Calculated properties

formula & symmetry & case & functional & remark & E_form [eV atom⁻¹] & experimental value \\
\hline
Sr2CN2Cl2 & P-3m1, trigonal & - & DFT-PBEsol & - & -1.57 & - \\
TaLaN3 & P2_1/c, monoclinic & - & DFT-r2SCAN & - & -1.37 & - \\
LuWN3 & P21/m & - & DFT-r2SCAN & - & -1.17 & - \\
GaFeMnO4 & Imma, orthorhombic & - & r²SCAN+U & - & -1.99 & - \\
Ir2Lu5 & C2/c, monoclinic & - & DFT-r2SCAN & - & -0.75 & - \\
SnIn2Co & Cmcm, orthorhombic & - & DFT-r2SCAN & - & 0.09 & - \\
K6CrP4 & P63mc & - & r²SCAN+rVV10 & - & -0.45 & - \\
TiAgKF6 & P312, trigonal & - & DFT-r2SCAN & - & -3.04 & - \\
Al2GaInN4 & P3m1, trigonal & - & RPA@r²SCAN & doubtful: it includes the strain energy of another functional's geometry & -0.89 & - \\
Ca0.875Y0.125VO3 & Pnma, orthorhombic & random solid solution & r²SCAN+U & - & -2.99 & - \\
GeNbTe4 & Cmc21 & - & r²SCAN+rVV10 & - & -0.28 & - \\
BaLa2VO5 & Immm & - & r²SCAN+U & - & -3.22 & - \\
gamma-SnF2 & P41212 & - & DFT-r2SCAN & - & -2.40 & SnF2 (C2/c): formation enthalpy -672.1 kJ/mol, or -2.322 eV per atom (at 298 K, by solution calorimetry) \\
YVFe11 & Imm2 & - & DFT-r2SCAN & - & -0.03 & - \\
Sc6Si5 & Ibam, orthorhombic & - & DFT-r2SCAN & - & -0.75 & - \\
Ga2CuO4 & I4_1/amd, tetragonal & - & r²SCAN+U & - & -1.74 & Ga2CuO4 (Fd-3m): formation enthalpy -1228 kJ/mol (298 K) \\
SnPt2Y2 & C2/c, monoclinic & - & DFT-r2SCAN & - & -1.18 & - \\
MnTlNa2I6 & R3, rhombohedral & - & r²SCAN+U+rVV10 & - & -0.91 & - \\
CeMgPt & P-62m & - & DFT-r2SCAN & - & -0.92 & - \\
FrRbAs3 & Fmmm & - & r²SCAN+rVV10 & - & -0.54 & - \\
MoI2 & Cmce, orthorhombic & - & BEEF-vdW, with its ensemble's spread & - & -0.35 & formation enthalpy -105 kJ/mol \\
CoKCs2Cl6 & Immm, orthorhombic & - & r²SCAN+U+rVV10 & - & -1.69 & - \\
CoV3S6 & P6322 & - & DFT-r2SCAN & - & -1.01 & - \\
Pb2Cs2I5Br & Amm2, orthorhombic & - & r²SCAN+rVV10 & - & -1.21 & - \\